compound, symmetry, system, experiment, functional, result
AlB3As4, No. 160, at a pressure of 8 GPa, -, r2SCAN meta-GGA, a 3.446 angstrom; length of lattice vector c 34.71 angstrom; volumetric mass density 5.013 g/cm3; average nearest-neighbour interatomic distance 2.074 angstrom; minimum distance from B to its nearest neighbors 2.034 angstrom; longest B bond length in the first coordination shell 2.096 angstrom
HfCaNa2Te4, No. 10, -, -, HSE06 hybrid DFT, a 7.613 angstrom; b 4.303 angstrom; length of lattice vector c 7.860 angstrom; volumetric mass density 5.249 g/cm3; average nearest-neighbour interatomic distance 3.021 angstrom; lattice angle β of the conventional cell 107.8 °
Pd2As, No. 36, -, "a = 3.245, b = 16.844, c = 6.576 Å (diffraction, on the paper's own axes); Pd2As (palladoarsenide, P2/m): density = 10.54 g/cm³ (X-ray density)", r2SCAN meta-GGA, a 3.403 angstrom; b 16.88 angstrom; length of lattice vector c 6.569 angstrom; volumetric mass density 10.13 g/cm3; average nearest-neighbour interatomic distance 2.504 angstrom; minimum distance from As to its nearest neighbors 2.481 angstrom
Nb2Cu4TlKS8, No. 6, under biaxial strain of +1% in the (100) plane, -, r2SCAN meta-GGA, a 5.503 angstrom; b 7.502 angstrom; length of lattice vector c 9.649 angstrom; volumetric mass density 4.080 g/cm3; average nearest-neighbour interatomic distance 2.430 angstrom; minimum distance from Nb to its nearest neighbors 2.283 angstrom
PNO, No. 9, -, -, HSE06 hybrid DFT, a 6.619 angstrom; b 6.626 angstrom; length of lattice vector c 4.635 angstrom; volumetric mass density 2.642 g/cm3; average nearest-neighbour interatomic distance 1.563 angstrom; lattice angle β of the conventional cell 131.0 °
Cu2CdGeS2Te2, Fmm2, -, -, r2SCAN meta-GGA, a 8.241 angstrom; b 8.285 angstrom; length of lattice vector c 11.23 angstrom
Ga2In4As3Sb3, No. 156, -, -, r2SCAN meta-GGA, a 4.382 angstrom; length of lattice vector c 21.58 angstrom
HfBi2CaO6, No. 146, "substitutional Sb on the Bi site (site 2 of 2), 1 in every 6 substituted", -, r2SCAN meta-GGA, a 5.931 angstrom; length of lattice vector c 14.85 angstrom; average nearest-neighbor distance at the 6-coordinate dopant site 2.406 angstrom; relative change in volume per atom 1.231 %